crystal & symmetry & case & theory & result & expt. \\
\hline
C-type praseodymium sesquioxide & - & at 300 K & r²SCAN & lattice thermal conductivity 9.3 W/(m K); isotopically pure lattice thermal conductivity 9.3 W/(m K); lattice thermal conductivity in 100 nm grains 4.5 W/(m K); lattice thermal diffusivity 4.7 mm²/s; isochoric heat capacity 1.96 MJ/(m³ K); heat capacity weighted anharmonic linewidth percent of frequency 1.7 & - \\
La$_2$Si$_2$O$_7$(011) [P2$_1$/c] deposited on TaON(100) [P2$_1$/c] & - & - & r2SCAN+rVV10 & work of separation 1.08 J/m²; shortest distance across 2.06 Å; interface dipole -2.38 eV & - \\
zincblende cuprous chloride & F$\bar{4}$3m & - & HSEsol & bulk modulus 56 GPa & bulk modulus = 38.1 GPa (powder, high-pressure neutron diffraction) \\
RbScVBr6 & P-31c & - & HSE06 & computed least direct gap 3.30 eV & - \\
tetragonal MgHfTeO$_6$ & P4$_2$nm & - & r²SCAN & net moment 0.00 μB per atom & - \\
monoclinic Ba$_2$Pt$_6$ZnGe & C2/m & - & r²SCAN & nearest neighbours (Pt–Ge) 2.46 Å; nearest neighbours (Pt–Zn) 2.58 Å; nearest neighbours (Ba–Pt) 3.22 Å & - \\
tetragonal U$_2$W & I4/mmm & - & PBEsol & density of states within about 0.2 eV of the Fermi level 2.238 states/eV per atom; mean Fermi velocity 2.281 10⁵ m/s; elastic constant C11 263.7 GPa; elastic constant C12 193.2 GPa; elastic constant C13 152.7 GPa; elastic constant C33 322.5 GPa & - \\
cubic Au$_3$TiTe$_4$ & P$\bar{4}$3m & - & r2SCAN+rVV10 & interband ε2 (3 eV) 5.9; interband ε2 (5 eV) 5.3 & - \\
YSc3O6 & Ia-3 & - & r²SCAN & rms displacement along one axis at 298 K (Y) 0.065 Å; rms displacement along one axis at 298 K (Sc) 0.063 Å; rms displacement along one axis at 298 K (O) 0.073 Å & - \\
V2MnFeIr2Al2 & P-4m2 & - & r²SCAN & net moment 0.00 μB per atom & - \\
triclinic HgGaAlS$_3$Se & P1 & -1% biaxial strain in the (010) plane & PBEsol & volume 22.7 Å³ per atom & - \\
NaCl-type praseodymium bismuthide & - & - & HSE06 & undoped carriers of each sign (300 K) 3.4e+20 per cm³; undoped carriers of each sign (600 K) 3.6e+20 per cm³; undoped carriers of each sign (900 K) 3.8e+20 per cm³ & - \\